{"formula": "ferroelectric orthorhombic HfO2(210) with a ZnGeN2(010) overlayer", "xc": "r2SCAN+rVV10 with HSE06 band edges", "valence-band offset (ZnGeN2 minus HfO2) [eV]": 1.44, "conduction-band offset (ZnGeN2 minus HfO2) [eV]": -1.34}
{"formula": "B20 PdAl", "case": "(001)-plane biaxial strain: +2%", "xc": "HSE06", "lowest zone-centre optic mode frequency (negative when imaginary) [cm^-1]": 116.3}
{"formula": "Heusler Ru2TiSn", "xc": "r2SCAN+D3", "a-axis length [Å]": 6.224}
{"formula": "Ba2MgC6O6N6", "sg": "R-3, rhombohedral", "xc": "r2SCAN", "average volume per atom [Å³ per atom]": 11.4, "experiment": "volume 11.37 Å³/atom (153 K, diffraction)"}
{"formula": "K2HgSiTe4", "sg": "I-42m", "xc": "r2SCAN+rVV10", "density-of-states mass of conduction electrons [mₑ]": 0.32, "effective density of states in the conduction band at 300 K [cm^-3]": 4.6e+18, "energy separation between the two lowest conduction bands [eV]": 2.23, "hole effective mass [mₑ]": 0.92, "m*_DOS,h [mₑ]": 4.1, "VB effective density of states at 300 K [cm^-3]": 2.1e+20}
{"formula": "CsOH", "sg": "Pnma, orthorhombic", "case": "C_O", "xc": "r2SCAN with HSE06 band edges", "remark": "further charges may be stable", "no. of unpaired electrons for defect charge +4": 0.00, "no. of unpaired electrons for defect charge +2": 0.00, "no. of unpaired electrons for defect charge +1": 1, "no. of unpaired electrons for defect charge 0": 2, "no. of unpaired electrons for defect charge -1": 1}
{"formula": "Sr5Ru2N7", "sg": "P-1, triclinic", "xc": "r2SCAN", "stiffness coefficient c45 [GPa]": -5.0, "stiffness coefficient c46 [GPa]": 0.5, "stiffness coefficient c56 [GPa]": -4.5}
{"formula": "KCeInSe3", "sg": "P21/m", "xc": "r2SCAN+rVV10", "ΔE_f [eV per atom]": -1.47}
{"formula": "YIr3", "sg": "R-3m, rhombohedral", "xc": "r2SCAN", "mass density [g/cm^3]": 15.75, "decomposition energy (negative if stable) [meV/atom]": 12, "E_coh [eV per atom]": 7.02, "density of states at the Fermi energy [per eV per atom]": 0.91}
{"formula": "Ga4Al3PAs6", "sg": "R3m, rhombohedral", "xc": "PBEsol", "ΔE_f [eV per atom]": -0.38}
{"formula": "CrB6H16", "sg": "P-1, triclinic", "xc": "r2SCAN+rVV10", "stiffness coefficient c45 [GPa]": -0.7, "stiffness coefficient c46 [GPa]": 1.1, "stiffness coefficient c56 [GPa]": -2.2}
{"formula": "Ca4Ni3Bi8", "sg": "P-4m2", "xc": "r2SCAN+rVV10", "N(E_F) [per eV per atom]": 0.60}
{"formula": "C16H13Cl", "sg": "P-1", "xc": "r2SCAN+rVV10", "density-of-states mass of conduction electrons [mₑ]": 4.0, "effective density of states in the conduction band at 300 K [cm^-3]": 2e+20, "energy separation between the two lowest conduction bands [eV]": 0.17, "hole effective mass [mₑ]": 17, "m*_DOS,h [mₑ]": 8.6, "VB effective density of states at 300 K [cm^-3]": 6.3e+20}
{"formula": "FeIr5", "sg": "Cmmm, orthorhombic", "case": "+1.2% [100] uniaxial strain", "xc": "TPSS", "magnetic moment per atom [μB/atom]": 0.00}
{"formula": "luzonite-type In0.25Ga0.75N", "case": "Mg_In", "xc": "r2SCAN with HSE06 band edges", "remark": "further charges may be stable", "(0/1−) thermodynamic transition level above the valence band edge [eV]": 0.46, "(0/1−) thermodynamic transition level below the conduction band edge [eV]": 1.68}
{"formula": "tetragonal YSi2", "xc": "MN12-SX", "theoretical E_gap [eV]": 0.00, "experiment": "YSi2 (phase not stated): band gap 0 eV (metallic, no gap)"}